| compound | symmetry | theory | result | experimental value |
|---|---|---|---|---|
| AuAlGa | F-43m | PET-OMAD-S (machine-learned potential) | average linear thermal expansion coefficient at 300 K 13.55 10⁻⁶/K; Grüneisen γ(300 K) 1.791; Cp (300 K) 72.30 J/(mol K); S at 298.15 K 108.75 J/(mol K) | - |
| ZnTe | - | PET-OMAD-S (machine-learned potential) | average linear thermal expansion coefficient at 300 K 8.366 10⁻⁶/K; Grüneisen γ(300 K) 0.865; Cp (300 K) 48.36 J/(mol K); S at 298.15 K 81.58 J/(mol K) | linear thermal expansion coefficient 8.19 10⁻⁶/K (cubic, 283 K), Grüneisen parameter 0.07 (zincblende, low-temperature limit, from thermal expansion), heat capacity 49.78 J/(mol K) (300 K, handbook value), standard entropy 79 J/(mol K) (zincblende, 298 K) |
| LuRu | Pm-3m | DFT (PBEsol) | average linear thermal expansion coefficient at 300 K 9.057 10⁻⁶/K; Grüneisen γ(300 K) 1.661; Cp (300 K) 50.32 J/(mol K); S at 298.15 K 79.94 J/(mol K) | - |
| ordered AlSb0.75As0.25 | P-43m | DFT (PBEsol) | average linear thermal expansion coefficient at 300 K 3.950 10⁻⁶/K; Grüneisen γ(300 K) 0.501; Cp (300 K) 45.38 J/(mol K); S at 298.15 K 64.00 J/(mol K); linear birefringence (e-ray index minus o-ray index) 0.000 | - |
| RuSiO4 | I4_1md | PET-OMAD-S (machine-learned potential) | average linear thermal expansion coefficient at 300 K 4.240 10⁻⁶/K; Grüneisen γ(300 K) 1.159; Cp (300 K) 98.82 J/(mol K); S at 298.15 K 71.04 J/(mol K) | - |
| NbAsP | Cm | PET-OMAD-S (machine-learned potential) | average linear thermal expansion coefficient at 300 K 6.630 10⁻⁶/K; Grüneisen γ(300 K) 1.181; Cp (300 K) 68.04 J/(mol K); S at 298.15 K 78.30 J/(mol K) | - |
| ordered Sc0.75In0.25N | I4/mmm | DFT (PBEsol) | average linear thermal expansion coefficient at 300 K 8.676 10⁻⁶/K; in-plane (⊥ c) coefficient of linear thermal expansion at 300 K 8.629 10⁻⁶/K; linear thermal expansion coefficient parallel to the c axis at 300 K 8.768 10⁻⁶/K; Cp (300 K) 39.74 J/(mol K); S at 298.15 K 35.82 J/(mol K) | - |
| Sc2NiPd | Fm-3m | PET-OMAD-S (machine-learned potential) | average linear thermal expansion coefficient at 300 K 13.63 10⁻⁶/K; Grüneisen γ(300 K) 1.902; Cp (300 K) 97.32 J/(mol K); S at 298.15 K 148.68 J/(mol K) | - |